Computed values

Formula & Space group & Case & Method & Result & experiment \\
\hline
ε-dititanium nitride & - & - & r²SCAN & formation energy per atom -1.46 eV atom⁻¹ & formation enthalpy -397.4 kJ/mol (handbook value quoted as experimental) \\
half-Heusler lithium zinc nitride & - & - & GGA-PBEsol & a-axis lattice constant 4.848 Å; density ρ 5.031 g cm⁻³; avg. NN distance r$_{NN}$ 2.099 Å & a = 4.877 Å (fluorite type), density 4.61 g/cm³ (antifluorite type) \\
fluorite-type vanadium dihydride & - & (001) in-plane biaxial strain of -0.5% & GGA-PBEsol & mean atomic volume 6.0 A^3/atom & unstrained VH2 (Fm-3m): volume 6.49 Å³/atom (diffraction) \\
hexagonal GdIrBeH$_{2}$ & P6$_{3}$/mmc & - & r²SCAN & mean atomic volume 11.9 A^3/atom & - \\
hexagonal ZrNiP & P6$_{3}$/mmc & - & r²SCAN & average interband ε$_{2}$ from 800 to 2500 nm 17.1; ⟨σ$_{abs}$⟩/V over the 700–1350 nm band for a small sphere in H₂O 7.0 μm² per μm³; ⟨σ$_{abs}$⟩/V over the 400–700 nm band for a small sphere in H₂O 13.2 μm² per μm³ & - \\
tetragonal TlFe$_{2}$OF$_{5}$ & P4/mmm & - & the learned potential PET-OMATPES, at its own relaxed structure and not DFT's & MLIP-relaxed volume 13.93 A^3/atom; MLIP formation energy (MLIP-relaxed structures) -2.183 eV atom⁻¹; MLIP energy above competing phases (MLIP-relaxed structures) 88 meV/atom & - \\
orthorhombic CoVSe$_{4}$ & Cmmm & at a pressure of 10 GPa & DFT-LDA & maximum distance from Se to its first-shell neighbors 2.355 Å; ΔV/V$_{0}$ -7.271 % & - \\
antifluorite rubidium telluride & Fm$\bar{3}$m & - & GW (G₀W₀@PBE) & computed lowest direct bandgap 3.633 eV & - \\
rock-salt thallium(I) bromide & - & - & PET-OMAD-S (machine-learned potential) & mean atomic volume 35.2 A^3/atom & TlBr (Pm-3m): volume 31.52 Å³/atom (diffraction) \\
NbI4 & Cmc21 & - & r2SCAN+rVV10 & transport spin polarization for the optimal current direction 0.0 %; maximal altermagnetic spin-splitting energy 0.00 eV; mean altermagnetic spin-splitting energy ⟨ΔE⟩ 0.000 eV & - \\
monoclinic Cu$_{3}$MnO$_{5}$ & P2/m & - & r²SCAN & density ρ 5.91 g cm⁻³; formation energy with respect to competing phases 19 meV/atom; E$_{coh}$ per atom 4.39 eV atom⁻¹; DOS at the Fermi level 0.05 per eV per atom & - \\
tiemannite (mercuric selenide) & - & - & GGA-PBEsol & a-axis lattice constant 6.139 Å; density ρ 8.028 g cm⁻³; avg. NN distance r$_{NN}$ 2.658 Å; Hg–neighbour distance averaged over the 4 closest atoms 2.658 Å & a = 6.084 Å (zincblende, 298 K), density 8.25 g/cm³ (sphalerite) \\
orthorhombic ordered Zr$_{0.25}$Hf$_{0.75}$C & Pmmm & - & PET-MAD-S 1.6 (machine-learned potential) & mean atomic volume 12.7 A^3/atom & - \\
rock-salt lithium chloride & Fm$\bar{3}$m & - & GGA-PBE & polycrystalline P-wave velocity 5.351 km/s; speed of sound (shear waves, polycrystal) 3.145 km/s; θ$_{D}$^el 403.1 K & longitudinal speed of sound 5.26 km/s (298 K), transverse speed of sound 3.108 km/s (rock salt, 300 K, Hill average of single-crystal constants, ultrasonic pulse), Debye temperature 422 K (calorimetric, low-temperature limit) \\
tetragonal Pb$_{2}$BrClF$_{2}$ & P4mm & - & r²SCAN & rigidity modulus 19 GPa; Young's modulus 49 GPa & - \\
monoclinic molybdenum ditelluride & P2$_{1}$/m & ultrathin sheet, 1-layer-thick film & PBE+D3(BJ) & cleaving energy 0.58 J m⁻² & - \\